compound	symmetry	case	method	remark	result	experiment
interface between Ni(111) and TiSi(210) (FeB structure)	-	-	r2SCAN+rVV10	-	interfacial spacing d 1.64 Å	-
crednerite CuMnO2	-	-	r2SCAN+U, at 300 K with vibrations	-	r2SCAN+U volume at 300 K including vibrational effects 11.71 Å³/atom	volume = 11.38 Å³/atom (diffraction)
TlRaIO6	P312	-	r2SCAN	-	specific heat cv at 298 K 0.268 kJ/(kg K)	-
chromium jarosite (KCr3(SO4)2(OH)6)	-	-	r2SCAN+U	-	μ0M 0.13 T	-
monoclinic CsSrAsSe4	No. 4	-	r2SCAN+rVV10	-	V/N 32.8 Å³/atom	-
Sr2DyNbO6	P21/c	-	r2SCAN	-	one-dimensional r.m.s. amplitude of vibration of strontium atoms at 0 K 0.042 Å; one-dimensional r.m.s. amplitude of vibration of dysprosium atoms at 0 K 0.030 Å; one-dimensional r.m.s. amplitude of vibration of niobium atoms at 0 K 0.031 Å; one-dimensional r.m.s. amplitude of vibration of oxygen atoms at 0 K 0.060 Å	-
tetragonal SrMgIn3	No. 119	neutral vacant Mg site, Mg-rich regime	r2SCAN	-	formation energy before geometry optimization 1.04 eV	-
Pb(111)–1L-InSe interface	-	-	r2SCAN+rVV10 with HSE06 band edges	this method failed a lab check: a barrier's change between two contacts, against spectra	electron injection barrier 0.0761 eV; hole injection barrier 2.34 eV	-
triclinic HfZrTiTeS5	No. 1	-	r2SCAN+D3(BJ)	-	mass per unit volume 4.787 g/cm³; mean nearest-neighbour distance 2.501 Å; cell parameter a 6.140 Å; cell length b 6.275 Å; unit-cell edge length c 6.280 Å; average distance between S and its 3 nearest neighbours 2.511 Å	-
triclinic In5SnSb3Te	No. 1	-3.6% uniaxial deformation along [010], cell otherwise fixed	PBEsol	-	minimum optical phonon frequency ω_min at the Γ point (imaginary modes negative) 41.13 cm^-1	-
orthorhombic Y2Zn5Sn	No. 63	-	r2SCAN	-	optical reflectivity R at 450 nm 50 %; optical reflectivity R at 550 nm 50 %; optical reflectivity R at 633 nm 56 %; optical reflectivity R at 650 nm 56 %	-
AgInW2O8	C2/c	-	r2SCAN	-	root-mean-square displacement of tungsten atoms along a at 298 K 0.076 Å; r.m.s. amplitude of vibration of tungsten parallel to the b axis at 298 K 0.078 Å; u_rms of W along c at 298 K 0.061 Å; root-mean-square displacement of oxygen atoms along a at 298 K 0.091 Å; r.m.s. amplitude of vibration of oxygen parallel to the b axis at 298 K 0.098 Å; u_rms of O along c at 298 K 0.087 Å	-